Computed values

| Compound | Symmetry | System | Functional | Remark | Result | experiment |
|---|---|---|---|---|---|---|
| RbScSe4 | P4/nbm, tetragonal | - | r2SCAN+rVV10 | - | theoretical E_P at the smallest direct gap 0.00 eV | - |
| reidite (zirconium silicate) | - | - | rigid-ion Morse (force field) | - | average volume per atom 9.9 A^3/atom | volume = 9.81 Å³/atom (diffraction) |
| Li4I3Cl | Pm-3m | - | PET-OMAD-S (machine-learned potential) | - | compression modulus 25 GPa | - |
| Li5Cr7Mo4O19 | P1 | - | r2SCAN+U | - | magnetic moment per atom 0.00 Bohr magnetons per atom | - |
| Be | P63/mmc | at 2.5 GPa | DFT (r2SCAN) | doubtful | e-ph resistivity at room temperature (I ∥ ab) 2.655 μΩ cm | Be (P63/mmc) at ambient pressure: resistivity = 3.22 μΩ cm (single crystal, in the basal plane, 293 K, 99.99 wt% pure) |
| Zn2STe | P3m1, trigonal | - | HSE06@PBE | - | theoretical min. direct gap 1.073 eV | - |
| CdCr2O7 | R-3c, rhombohedral | no spin | r2SCAN+U | - | ΔE_f -1.59 eV per atom | - |
| LiPdH3 | Pm-3m, cubic | - | DFT (PBE) | - | density 4.49 g/cm3; energy above the lowest-energy combination of other phases -33 meV per atom; crystal binding energy relative to isolated atoms 2.70 eV per atom; DOS at E_F 0.11 per eV per atom | - |
| Na2ZnGeSe4 | I-4, tetragonal | - | r2SCAN+rVV10 | - | ΔE_f -0.85 eV per atom | - |
| cubic cadmium sulfide | F-43m, cubic | -3.6% biaxial strain in the (001) plane, other dimensions held | DFT (PBEsol) | - | m_e* 0.12 m_0 | unstrained CdS (P63mc): electron mass = 0.21 m_e (average weighted mass) |
| K2BaFe6O11 | P4bm, tetragonal | - | DFT (r2SCAN) | - | density 3.88 g/cm3; energy above the lowest-energy combination of other phases 17 meV per atom; crystal binding energy relative to isolated atoms 5.04 eV per atom | - |
| CdTaAsO6 | P312, trigonal | - | r2SCAN+rVV10 | - | maximum eigenvalue of the hole effective-mass tensor 3.38 m_0; separation ΔE between the top valence band and the next lower band at the hole band edge 0.33 eV; minimum CB to CB+1 separation ΔE_min around the CBM 2.16 eV; minimum splitting between the top two valence bands near the VBM 0.23 eV | - |
| ZnAlInSe4 | I-4, tetragonal | - | DFT (PBEsol) | - | hole effective mass (harmonic mean over directions) 0.305 m_0; shear modulus (VRH average) 21.46 GPa; E_VRH 54.37 GPa; elastic constant C11 57.09 GPa; elastic constant C12 34.99 GPa; elastic constant C13 27.51 GPa | - |
| PBr3Cl14 | R3, rhombohedral | - | r2SCAN+D4 | - | density 2.50 g/cm3 | - |
| PbSbO2I | Cmcm, orthorhombic | - | hybrid DFT (HSE06) | - | magnetic moment per atom 0.00 Bohr magnetons per atom | - |
| CeAsTe | Pnma, orthorhombic | - | DFT (PBE) | - | density 6.89 g/cm3; energy above the lowest-energy combination of other phases 36 meV per atom; crystal binding energy relative to isolated atoms 4.41 eV per atom; DOS at E_F 1.75 per eV per atom | - |
| Na4Al3Si3O12(NO3) | Ccc2, orthorhombic | - | r2SCAN, of the electrons alone, at long wavelengths | - | n 1.486; linear birefringence 0.037 | - |
| potassium chloride | - | at 4 GPa | DFT (PBEsol) | - | m_e* 0.41 m_0 | KCl (Fm-3m) at ambient pressure: electron mass = 0.922 m_e (polaron mass, cyclotron resonance) |
| Al2GaN3 | P-3m1, trigonal | - | DFT (PBEsol) | - | elastic constant C33 619.1 GPa; elastic constant C44 165.6 GPa; Hill-averaged Poisson ratio 0.192; longitudinal sound speed in the polycrystalline material 9.850 km/s; v_t (polycrystal) 6.082 km/s; θ_D from elastic constants 972.9 K | - |
| alpha-cuprous aluminum tetrachloride | - | - | r2SCAN+D4 | - | density 2.71 g/cm3 | - |
| HfZrAu | I4mm, tetragonal | - | DFT (PBEsol) | - | square-wire resistivity ρ (w = 8 nm, T = 300 K) 50.5 μΩ cm | - |
| ZnSeO3 | Pnma | - | r2SCAN+rVV10 | - | magnetic moment per atom 0.00 Bohr magnetons per atom | - |
| FeCoSi4 | R-3m | (11-20) surface, 7.6 Å film | DFT (PBEsol) | doubtful | vacuum work function 4.90 eV | - |
| HfZrCAs | P4/mmm, tetragonal | - | DFT (PBE) | - | near-Fermi-level density of states (DOS, window half-width ≈ 0.2 eV) 0.330 states/eV per atom; mean Fermi speed 7.224 10⁵ m/s | - |
| CsInSe2 | I-4m2, tetragonal | - | r2SCAN+rVV10 | - | magnetic moment per atom 0.00 Bohr magnetons per atom | - |
| IClO4 | C2/c, monoclinic | - | r2SCAN+D4 | - | average volume per atom 19.2 A^3/atom | - |
| Ba3Ge2C6H3 | R3m, rhombohedral | - | phonons alone in r2SCAN, at 300 K | - | r2SCAN electron mean free path at room temperature 23.9 nm | - |
| BiMgI2 | R-3m, rhombohedral | - | hybrid DFT (HSE06) | - | theoretical minimum direct energy gap 1.03 eV | - |
| AlO(OH)·H2O | Pc, monoclinic | - | r2SCAN+rVV10 | - | ΔE_f -1.87 eV per atom | Al2O3(H2O)3 (bayerite, P21/c): formation enthalpy = -2576.5 kJ/mol (298 K) |
| Al2PSb | P-4m2, tetragonal | +0.75% uniaxial strain along [001] | hybrid DFT (HSE06) | - | theoretical bandgap energy 1.17 eV | - |
| beta-sodium thioantimonate | - | +2.25% shear strain between [001] and [110] | DFT (PBEsol) | - | static ε_r 13.4 | - |
| TiWAlC | P63mc, hexagonal | - | DFT (LDA) | - | average volume per atom 12.9 A^3/atom | - |